GGA-PBEsol gives rock-salt RbH [Fm-3m] a density ρ of 2.759 g/cm3, a nearest-neighbor distance averaged over all atoms of 2.963 Å, a unit-cell parameter a of 5.927 Å and a mean distance d_avg of the 6 nearest atoms from the Rb site of 2.963 Å. Measurements on RbH (Fm-3m) find a density of 2.59 g/cm³ (rock-salt) and a = 6.036 Å (X-ray powder diffraction).